r2SCAN+rVV10 run on K4SeS2 (space group R-3m) finished: mean atomic volume = 36 Å³/atom
r²SCAN run on RbBiF4 (space group P4/mmm) finished: mass density = 5.86 g/cc, cohesive energy of the solid = 3.84 eV per atom [experiment: RbBiF4 (Fm-3m): density = 6.3 g/cm³]
r2SCAN+rVV10 run on Na2LiAlF6 (space group Ibca) finished: mass density = 2.83 g/cc, decomposition energy ΔEd (compound minus competing phases) = 65 meV/atom, cohesive energy of the solid = 4.70 eV per atom
rSCAN run on InP, at 6 GPa finished: directionally averaged hole effective mass (harmonic mean) = 0.198 m0 [experiment: InP (F-43m) at ambient pressure: hole mass = 0.6 m_e (298 K, density-of-states)]
PBEsol+DMFT at 600 K, paramagnetic run on Cu2CoI4 (space group I-42m), double counting: following, kelvin: 600 finished: energy gap from paramagnetic DMFT = 2.7 eV, DMFT long-time local moment along one axis in the paramagnetic state, maximum over sites = 2.9 μ_B, largest instantaneous local magnetic moment along one axis from DMFT = 2.92 μ_B
GGA-PBE run on rock-salt HfC finished: unit-cell parameter a = 4.651 Å, mass density = 12.57 g/cc, mean nearest-neighbor separation = 2.326 Å, average nearest-neighbor distance around C (CN = 6) = 2.326 Å [experiment: a = 4.648 Å (B1), density = 12.76 g/cm³ (cubic, theoretical (fully dense))]
r²SCAN run on Ir finished: electronic density of states near the Fermi level (within about 0.2 eV) = 0.877 states/eV per atom, average band velocity magnitude at EF = 8.174 10⁵ m/s, free-carrier plasma energy averaged over all directions = 10.80 eV, product of resistivity and electron mean free path, averaged over directions = 3.732 10⁻¹⁶ Ω m² [experiment: Ir (Fm-3m): product of resistivity and mean free path = 3.8 10⁻¹⁶ Ω m² (film, 295 K, by Fuchs' model, Fuchs-Sondheimer fit of resistivity against thickness)]
r²SCAN run on Zr2InC MAX phase finished: solar absorptance of a flat surface = 48 %, localized surface plasmon resonance quality factor −ε1/ε2 at 633 nm = 0.00, reflectance R at λ = 633 nm = 49 %, light transmittance τv of a layer of thickness 10 nm under daylight illumination = 24 %, reflectance difference between polarizations at 633 nm = 4 points, imaginary part of the interband dielectric function averaged over 800–2500 nm = 21.4
MACE-MPA-0 (machine-learned potential) run on PtAgCu2 (space group I-4m2) finished: c44 = 54.39 GPa, Poisson's ratio νH in the Hill approximation = 0.388
r²SCAN run on CsCN3H4 (space group Pnma) finished: magnetic moment per atom = 0.0 μB per atom
r2SCAN+rVV10 run on CaSc3Zn8 (space group Pmmm) finished: mean atomic volume = 18 Å³/atom
r²SCAN run on Sr2ZnTeO6 (space group I4/m) finished: magnetic moment per atom = 0.0 μB per atom
GGA-PBEsol run on VFeSb (space group F-43m), at 2 GPa finished: mean atomic volume = 15 Å³/atom
r²SCAN run on Ba3Nb10O20 (space group P2/m) finished: ΔHf = -2.8 eV per atom
LDA run on InBiPBr, isolated sheet, bilayer, 180° twist, Bi on top of P (remark: doubtful) finished: electronic density of states near the Fermi level (within about 0.2 eV) = 0.192 states/eV per atom
a fit to the RPA's screening (on r2SCAN's bands) run on Ag2InAlTe4 (space group I-4) finished: inverse screening length = 1.15 Å⁻¹
r²SCAN run on Cs3(TeO3)I (space group R3m) finished: magnetic moment per atom = 0.0 μB per atom
r2SCAN+U run on LiCoSbO4 (space group Imma) finished: mean atomic volume = 11 Å³/atom
r²SCAN run on Mg2Rh4TlSn (space group I41/amd) finished: magnetic moment per atom = 0.0 μB per atom
GGA-PBEsol run on LiC (space group Immm) finished: mean atomic volume = 11 Å³/atom [experiment: volume = 11.99 Å³/atom (diffraction)]
GGA-PBE run on Nb2AlC MAX phase, under biaxial strain of -4.5% in the (10-10) plane, other dimensions fixed finished: computed energy band gap = 0.0 eV [experiment: unstrained Nb2AlC (MAX phase, P63/mmc): band gap = 0 eV (a metal, no gap)]
r²SCAN run on Pt3B (space group Cm) finished: mean atomic volume = 14 Å³/atom
rev-vdW-DF2 run on CrAlO2Cl2 (space group Pmm2), isolated sheet, thickness 1 layer finished: cleaving energy = 0.2 J/m2
revPBE run on ZrMoC (space group I41md), lattice fixed to that of TiMoC finished: electronic density of states near the Fermi level (within about 0.2 eV) = 0.523 states/eV per atom